Simulation summary

Cs2MnSnO4 (I-4) / r²SCAN+U / computed minimum vertical gap between the valence and conduction bands: 1.81 eV / computed band-gap energy (incl. SOC): 1.80 eV
AuCs₃F₆ (#128) / r2SCAN meta-GGA / computed minimum vertical gap between the valence and conduction bands: 1.83 eV / computed band-gap energy (incl. SOC): 1.82 eV
Bi₂O₇Te₂ (#12) / r2SCAN meta-GGA / computed minimum vertical gap between the valence and conduction bands: 3.40 eV / computed band-gap energy (incl. SOC): 2.72 eV
barium titanium selenide (#9) / r²SCAN+rVV10 / computed minimum vertical gap between the valence and conduction bands: 0.22 eV; vs observed: BaTiSe3 (P31c): band gap 0.2 eV (lowest absorption edge in polarised infrared transmission)
CrGaMg₂N₄ (#31) / HSE06 hybrid DFT / computed minimum vertical gap between the valence and conduction bands: 2.14 eV
CoF₆Mo (#148) / HSE06 hybrid DFT / computed minimum vertical gap between the valence and conduction bands: 2.07 eV
BT4 (#59) / HSEsol / computed minimum vertical gap between the valence and conduction bands: 4.76 eV
MnTiWO6 (P-31c) / HSE06 hybrid DFT / computed minimum vertical gap between the valence and conduction bands: 3.30 eV / computed band-gap energy (incl. SOC): 3.25 eV
C₁₇H₁₃CoN₂Se₂ (#2) / r²SCAN+rVV10 / computed minimum vertical gap between the valence and conduction bands: 1.53 eV
monoclinic rubidium bichromate (#14) / HSE06 hybrid DFT / computed minimum vertical gap between the valence and conduction bands: 4.35 eV / computed band-gap energy (incl. SOC): 4.35 eV
Be₃MgO₄ (#186) / r2SCAN meta-GGA / computed minimum vertical gap between the valence and conduction bands: 6.65 eV
ScCoRuSi (F-43m) / HSE06 hybrid DFT / computed minimum vertical gap between the valence and conduction bands: 0.15 eV / computed band-gap energy (incl. SOC): 0.09 eV / computed min. direct gap (incl. SOC): 0.09 eV
AcNaO₈S₂ (#2) / HSE06 hybrid DFT / computed minimum vertical gap between the valence and conduction bands: 7.83 eV / computed band-gap energy (incl. SOC): 7.79 eV / computed min. direct gap (incl. SOC): 7.83 eV
BaMnNd₂S₄Se (#12) / HSE06 hybrid DFT (remark: 4f levels left out) / computed minimum vertical gap between the valence and conduction bands: 1.98 eV
Li2HgS2 (I4/mmm) / r²SCANh / computed minimum vertical gap between the valence and conduction bands: 4.11 eV / mass density: 3.50 g/cm^3 / formation energy ΔEcp relative to the most competing phases: 23 meV/atom
Cs3Pb2MgF9 (P-3m1) / HSE06 hybrid DFT / computed minimum vertical gap between the valence and conduction bands: 5.79 eV / computed band-gap energy (incl. SOC): 4.50 eV / computed min. direct gap (incl. SOC): 4.80 eV
CrKO₇V₂ (#13) / HSE06 hybrid DFT / computed minimum vertical gap between the valence and conduction bands: 3.29 eV
AgCl₈Mg₃ (#12) / HSE06 hybrid DFT / computed minimum vertical gap between the valence and conduction bands: 1.44 eV
C₈H₁₂CuN₆O₈ (#14) / HSE06 hybrid DFT / computed minimum vertical gap between the valence and conduction bands: 4.37 eV
Au₂Ba₄O₈Sr (#139) / HSE06 hybrid DFT / computed minimum vertical gap between the valence and conduction bands: 2.80 eV / computed band-gap energy (incl. SOC): 2.84 eV / computed min. direct gap (incl. SOC): 2.84 eV
NiO₈Pb₂Pu (#65) / r²SCAN+U / computed minimum vertical gap between the valence and conduction bands: 1.02 eV / computed band-gap energy (incl. SOC): 0.93 eV
Al₂As₃Na₂ (#14) / r2SCAN meta-GGA / computed minimum vertical gap between the valence and conduction bands: 1.54 eV
O₇Sc₂Ti₂ (#227) / r2SCAN meta-GGA / computed minimum vertical gap between the valence and conduction bands: 2.81 eV
O₃RaZn₂ (#139) / HSE06 hybrid DFT / computed minimum vertical gap between the valence and conduction bands: 3.35 eV / computed band-gap energy (incl. SOC): 2.63 eV / computed min. direct gap (incl. SOC): 3.35 eV